Calculated properties

| crystal | space group | case | functional | remark | result | lab value |
|---|---|---|---|---|---|---|
| Hf2BBi | R-3m, no. 166 | - | r2SCAN+rVV10 | - | density 12.49 g/cm³; E_hull (compound itself excluded from the hull) 49 meV/atom; crystal binding energy relative to isolated atoms 6.09 eV per atom; N(EF) 0.54 per eV per atom | - |
| LiNi3H4 | Pm-3m, no. 221 | - | PET-OMAD-S (machine-learned potential) | - | V/N 6.1 Å³ per atom | - |
| Ru2GeTi | P4/mmm, no. 123 | - | MACE-MPA-0 (machine-learned potential) | - | lowest zone-center optical phonon frequency (negative if imaginary) 131.8 cm⁻¹ | - |
| CuSi4P3 | Pc, no. 7 | - | r²SCAN | - | net magnetization 0.00 μ_B/atom | - |
| gallium(III) nitride (GaN) | - | (10-10) surface plane, 11.2 Å slab | GGA-PBEsol | - | conduction band minimum below the vacuum level 4.31 eV | surface electron affinity = 4.06 eV ((10-10) face, scanning tunnelling spectroscopy in vacuum) |
| TaV2B6 | P6/mmm, no. 191 | - | r²SCAN | - | density 7.81 g/cm³; crystal binding energy relative to isolated atoms 6.79 eV per atom; N(EF) 0.36 per eV per atom | - |
| BaSi3P2S4 | P2_1, no. 4 | - | HSE | - | theoretical Eg^dir 2.82 eV | - |
| TlInPo | P3m1 | - | r2SCAN+rVV10 | - | V/N 34.0 Å³ per atom | - |
| NiCoSi2 | P4/mmm, no. 123 | - | LDA | - | enthalpy of formation -0.47 eV per atom | - |
| Hf3CdB4 | P-6m2, no. 187 | - | r²SCAN | - | line resistivity at 8 nm linewidth and 300 K (square cross-section, r2SCAN) 19.2 μΩ·cm | - |
| tantalum phosphide (TaP) | I4_1md, no. 109 | - | r²SCAN | - | density 11.19 g/cm³; E_hull (compound itself excluded from the hull) -189 meV/atom; crystal binding energy relative to isolated atoms 6.70 eV per atom; N(EF) 0.04 per eV per atom | density = 11.15 g/cm³ (tetragonal) |
| silver dicyanamide (AgC2N3) | P3_121, no. 152 | - | r2SCAN+rVV10 | - | enthalpy of formation 0.39 eV per atom | - |
| Ca2Zr5O12 | P-1, no. 2 | - | r²SCAN | - | V/N 12.7 Å³ per atom | - |
| 10^16.1 cm⁻³ Cd-doped GaAs from growth at 875 °C and anion share 0.5 | - | - | r2SCAN | in holes, at the solubility limit | log10 doping limit (cm⁻³) 19.85 | - |
| NbRuSi | F-43m | - | GGA-PBEsol | - | V/N 16.7 Å³ per atom | - |
| Zr2NbCN2 | P-3m1, no. 164 | cell parameters taken from Zr2VCN2 | GGA-PBEsol | - | DOS near EF (about ±0.2 eV) 0.284 states/eV per atom; free-carrier plasma energy averaged over all directions 6.116 eV; free-carrier plasma energy in the ab plane 6.087 eV; Drude plasma energy ħω_p along the c axis 6.174 eV; bulk resistivity × MFP, directional mean 10.12 10⁻¹⁶ Ω m²; product of resistivity and electron mean free path in the ab plane 9.701 10⁻¹⁶ Ω m² | - |